DFT results

Crystal	Space group	Case	Method	Volume [Å³ per atom]	measured
Cu2C2N2SeS	#7	superlattice with a 2 + 2 repeat	HSE	19.2	-
Mg4Re2Te3O20	P-3	-	r2SCAN+rVV10	12.2	-
L12 MnNi3	#221	-	MACE-MPA-0 (machine-learned potential)	11.4	volume 11.60 Å³/atom (diffraction)
Na2IrTeO6	#146	-	r²SCAN	12.7	-
Rb2FeNpO6	#225	-	r2SCAN+U	13.9	-
La2Cu3AuGa4	#115	-	r²SCAN	18.9	-
aluminium vanadate (AlVO4)	#30	-	r²SCAN	9.2	-
MnFe2N3	Imm2	-	r²SCAN	10.8	-
Ti2Co3Al	#166	-	WC	12.5	-
VTiS3Se	P3m1	-	r2SCAN+D3(BJ)	18.9	-
CoTi3Te6	R-3	-	r²SCAN	24.8	-
CaSb2F12	P-1	-	r2SCAN+rVV10	14.2	-